{"compound": "rock-salt BrRb", "method": "GGA-PBEsol", "computed band gap [eV]": 4.23, "observed": "band gap 7.2 eV (rock salt, mostly low-temperature values)"}
{"compound": "KAsS2", "space_group": "Pc", "method": "HSE", "computed band gap [eV]": 2.43}
{"compound": "La3Se3Sn", "space_group": "R3c, no. 161", "method": "HSE", "computed band gap [eV]": 0.00}
{"compound": "cubic perovskite MoO3Pb", "system": "at a pressure of 6 GPa", "method": "GGA-PBE", "computed band gap [eV]": 0.00}
{"compound": "Mn3SnC", "space_group": "R-3m", "method": "GGA-PBE", "computed band gap [eV]": 0.00, "observed": "Mn3SnC (Pm-3m): band gap 0 eV (a metal, no gap)"}
{"compound": "AlRe", "space_group": "P4/nmm, no. 129", "method": "r2SCAN+rVV10", "computed band gap [eV]": 0.00}
{"compound": "3R-CuInO2", "method": "PBE+SOC", "computed band gap [eV]": 0.40}
{"compound": "CoO", "space_group": "P63/mmc, no. 194", "method": "r2SCAN+U", "computed band gap [eV]": 2.63}
{"compound": "rock-salt BrNa", "method": "GGA-PBE", "computed band gap [eV]": 4.06, "observed": "band gap 7.5 eV (NaCl structure, approximate value)"}
{"compound": "rutile SnO2", "space_group": "P42/mnm", "method": "HSE06@PBE", "computed band gap [eV]": 2.75, "observed": "band gap 3.5 eV (rutile)"}
{"compound": "AgCuS", "space_group": "Cmcm", "method": "r2SCAN+rVV10", "computed band gap [eV]": 0.47, "observed": "AgCuS (room-temperature orthorhombic (beta), Cmc21): band gap 1.25 eV (powder, 300 K, diffuse reflectance)"}
{"compound": "LiNOTi", "space_group": "Imma, no. 74", "method": "r²SCAN", "computed band gap [eV]": 0.97}
{"compound": "cubic Rb2Se", "system": "-1.5% equibiaxial strain in (001)", "method": "GGA-PBEsol", "computed band gap [eV]": 1.83}
{"compound": "Lu2NbO5(OH)", "space_group": "Pc", "method": "HSE", "computed band gap [eV]": 4.87}
{"compound": "galena (PbS)", "space_group": "Fm-3m, no. 225", "system": "initial structure: rock salt", "method": "GW (G₀W₀@PBE)", "computed band gap [eV]": 0.53, "observed": "band gap 0.4 eV (298 K)"}
{"compound": "Cl9PTe", "space_group": "Ima2, no. 46", "method": "r2SCAN+D4", "computed band gap [eV]": 2.23}
{"compound": "Cl9Eu", "space_group": "P1, no. 1", "method": "r2SCAN+rVV10", "computed band gap [eV]": 0.00}
{"compound": "alpha-NaFeO2-type BiKSe2", "method": "r2SCAN+rVV10", "computed band gap [eV]": 1.47, "observed": "band gap 1.09 eV (powder, diffuse reflectance)"}
{"compound": "SrAl2SnO6", "space_group": "Imm2", "method": "GGA-PBE", "computed band gap [eV]": 1.31}
{"compound": "Ge2SiSn", "space_group": "I-42d, no. 122", "method": "LDA", "computed band gap [eV]": 0.48}
{"compound": "Cu2LiNaO4", "space_group": "P-1, no. 2", "method": "PBE0", "computed band gap [eV]": 3.07}
{"compound": "BaK2O2", "space_group": "P-3m1, no. 164", "method": "HSE", "computed band gap [eV]": 3.76}
{"compound": "AsIr2PS2", "space_group": "P21, no. 4", "method": "r²SCAN", "computed band gap [eV]": 1.76}
{"compound": "BrISi6", "space_group": "P21/m, no. 11", "system": "without spin polarization", "method": "r2SCAN+D4", "computed band gap [eV]": 0.78}
{"compound": "TiGeTe3", "space_group": "Pnma", "method": "r2SCAN+D4", "computed band gap [eV]": 0.00}
{"compound": "GeSb2Se2Te2", "space_group": "R3m", "system": "sheet, 1 layer", "method": "LDA", "computed band gap [eV]": 0.56}
{"compound": "B2Cd2O5", "space_group": "P-1, no. 2", "method": "HSE", "computed band gap [eV]": 4.36}
{"compound": "CuGaO2", "space_group": "R3m, no. 160", "system": "two-dimensional crystal, thickness of 2 layers", "method": "LDA", "computed band gap [eV]": 0.00, "observed": "bulk CuGaO2 (Pna21): band gap 1.47 eV (powder, diffuse reflectance absorption edge)"}
{"compound": "Ca2ClN", "space_group": "R-3m, no. 166", "method": "HSE", "computed band gap [eV]": 3.50}
{"compound": "zinc-blende GaP", "space_group": "F-43m", "method": "GLLB-SC", "computed band gap [eV]": 2.52, "observed": "band gap 2.2 eV (p-type)"}
{"compound": "S3SeSn2(110) slab", "space_group": "Imm2, no. 44", "system": "5.2 Å slab", "method": "HSE06@PBE", "computed band gap [eV]": 1.97}
{"compound": "O3Sb2", "space_group": "P21/c, no. 14", "method": "HSE", "computed band gap [eV]": 3.63, "observed": "O3Sb2 (phase not stated): band gap 4.2 eV"}